Calculated properties

Compound  Space group  Case  Method  Remark  Volume [Å³ per atom]  measured
orthorhombic zirconium molybdenum ruthenium silicide Zr3MoRu2Si3  No. 38  -1% uniaxial strain along [001]  DFT-PBEsol  -  16  -
rhombohedral Mg4ZnS3Se2  No. 160  +1% biaxial strain in the (0001) plane  PET-OMat-S (machine-learned potential)  -  24  -
calcium oxide CaO  -  -1.5% uniaxial strain along [110]  DFT-PBEsol  -  13  unstrained CaO (Fm-3m): volume = 13.97 Å³/atom (293 K, diffraction)
Ti3Ag2NiGaAl2  Amm2  -  SevenNet-0 (machine-learned potential)  doubtful: it relaxed to a cell whose proportions differ from the given one's by over 8%  16  -
Gd5Sn4  Pnma  -  DFT (r2SCAN)  -  29  -
gallium antimonide GaSb  -  -  DFT (r2SCAN)  -  29  -
monoclinic PbSbO2F  No. 11  -  r²SCAN+rVV10  -  17  -
monoclinic Mg-Ag-Cd compound Mg6Ag3Cd  No. 11  -  DFT (r2SCAN)  -  19  -
Hf2Mo  P-3m1  -  DFT-PBEsol  -  19  -
RhPtAl2  Fm-3m  -  hybrid DFT (HSE06)  -  14  -
cubic nickel zinc arsenide NiZnAs  No. 216  -  DFT (LDA)  -  14  -
ScV3O6  R3  -  MACE-MPA-0 (machine-learned potential)  -  11  -